First-principles data

## monoclinic K<sub>2</sub>TiBr<sub>6</sub> in No. 14
PBE results
calculated direct gap E<sub>g</sub>^dir: 1.68 eV

## orthorhombic Ca<sub>2</sub>FeP<sub>2</sub> in No. 72
r2SCAN results
calculated direct gap E<sub>g</sub>^dir: 0.38 eV

## orthorhombic CuHgSeCl in No. 55
HSE06 results
calculated direct gap E<sub>g</sub>^dir: 1.87 eV

## trigonal Pb<sub>2</sub>ZnF<sub>6</sub> in No. 164
PBE0 results
calculated direct gap E<sub>g</sub>^dir: 6.54 eV
D<sub>calc</sub>: 8.09 g cm⁻³
formation energy ΔE<sub>cp</sub> relative to the most competing phases: 80 meV per atom

## monoclinic NaCuFeF<sub>6</sub> in No. 5
r2SCAN results
calculated direct gap E<sub>g</sub>^dir: 1.38 eV

## orthorhombic WMoO<sub>6</sub> in No. 31
r2SCAN results
calculated direct gap E<sub>g</sub>^dir: 2.71 eV

## tetragonal NaAlS<sub>2</sub> in No. 140
HSE06 results
calculated direct gap E<sub>g</sub>^dir: 4.53 eV

## orthorhombic Os<sub>2</sub>SnGe<sub>2</sub> in No. 60
HSE06 results
calculated direct gap E<sub>g</sub>^dir: 0.60 eV
calculated band gap with SOC: 0.55 eV

## trigonal Y<sub>2</sub>CF<sub>2</sub> in No. 164
HSE06 results
calculated direct gap E<sub>g</sub>^dir: 2.15 eV

## Li2MgGeO4 in P2/c
HSE06 results
calculated direct gap E<sub>g</sub>^dir: 5.83 eV
expt.: Li2MgGeO4 (orthorhombic Pmn2_1, Pmn21): band gap = 5.47 eV (powder, 300 K, diffuse reflectance spectroscopy)

## zinc-blende MnTe
r2SCAN+rVV10 results
calculated direct gap E<sub>g</sub>^dir: 1.95 eV
expt.: MnTe (zincblende, F-43m): band gap = 3.2 eV (film, metastable, MBE-grown)

## Li2AlON in R3m
r2SCAN results
calculated direct gap E<sub>g</sub>^dir: 4.79 eV

## tetragonal LiLaSiO<sub>4</sub> in No. 82
HSE06 results
calculated direct gap E<sub>g</sub>^dir: 6.85 eV
D<sub>calc</sub>: 4.58 g cm⁻³
formation energy ΔE<sub>cp</sub> relative to the most competing phases: 41 meV per atom

## tetragonal LuSF in No. 129
r2SCAN results
calculated direct gap E<sub>g</sub>^dir: 1.80 eV

## rhombohedral K<sub>4</sub>CdBi<sub>2</sub> in No. 166
HSE06 results
calculated direct gap E<sub>g</sub>^dir: 0.95 eV

## monoclinic Tl<sub>2</sub>Pt<sub>3</sub>SeS<sub>3</sub> in No. 6
HSE06 results
calculated direct gap E<sub>g</sub>^dir: 0.92 eV

## K2GeH6 in Fm-3m
r2SCAN+rVV10 results
calculated direct gap E<sub>g</sub>^dir: 1.79 eV

## Rb2NaMnF6 in I4/mmm
r2SCAN+U+rVV10 results
calculated direct gap E<sub>g</sub>^dir: 1.72 eV

## rhombohedral Ge<sub>2</sub>TeI<sub>2</sub> in No. 160
vdW-DF-cx results
calculated direct gap E<sub>g</sub>^dir: 0.93 eV

## tetragonal SrLu<sub>2</sub>BeO<sub>5</sub> in No. 140, spin-unpolarized
r2SCAN results
calculated direct gap E<sub>g</sub>^dir: 5.07 eV

## tetragonal CsLiCl<sub>2</sub> in No. 115
r2SCAN+rVV10 results
calculated direct gap E<sub>g</sub>^dir: 5.97 eV

## trigonal Rb<sub>4</sub>SnSbI<sub>3</sub> in No. 156
HSE06 results
calculated direct gap E<sub>g</sub>^dir: 0.66 eV

## alpha-OsP4 in P21/c
HSE06 results
calculated direct gap E<sub>g</sub>^dir: 1.72 eV
expt.: OsP4 (h, triclinic, P-1): band gap = 0.6 eV (powder, 450 to 500 K, thermal gap, twice the resistivity activation energy, resistivity vs temperature)

## monoclinic HoNa3Cl6 in P21/c
HSE06 results
remark: 4f levels left out
calculated direct gap E<sub>g</sub>^dir: 6.81 eV

## monoclinic PbNbNBr<sub>4</sub> in No. 5
HSE06 results
calculated direct gap E<sub>g</sub>^dir: 2.40 eV

## trigonal GaNHF in No. 156
HSE06 results
calculated direct gap E<sub>g</sub>^dir: 5.14 eV

## triclinic K<sub>2</sub>Mn(SO<sub>4</sub>)<sub>2</sub>·2H<sub>2</sub>O in No. 2
r2SCAN+U results
calculated direct gap E<sub>g</sub>^dir: 4.99 eV

## tetragonal Li<sub>2</sub>ZnS<sub>2</sub> in No. 115
HSE06 results
calculated direct gap E<sub>g</sub>^dir: 3.86 eV

## monoclinic LaAsO<sub>3</sub> in No. 11
HSE06 results
calculated direct gap E<sub>g</sub>^dir: 3.98 eV

## orthorhombic K<sub>2</sub>Bi<sub>2</sub>Ta<sub>2</sub>WO<sub>12</sub> in No. 41
HSE06 results
calculated direct gap E<sub>g</sub>^dir: 1.94 eV

## rhombohedral PdSnS in No. 146
HSE06 results
calculated direct gap E<sub>g</sub>^dir: 0.84 eV
D<sub>calc</sub>: 7.38 g cm⁻³

## chalcopyrite ZnGeAs<sub>2</sub> in No. 122
HSE06 results
calculated direct gap E<sub>g</sub>^dir: 0.98 eV
D<sub>calc</sub>: 5.25 g cm⁻³
formation energy ΔE<sub>cp</sub> relative to the most competing phases: -55 meV per atom
expt.: band gap = 1.15 eV (chalcopyrite, at Γ), density = 5.32 g/cm³ (chalcopyrite)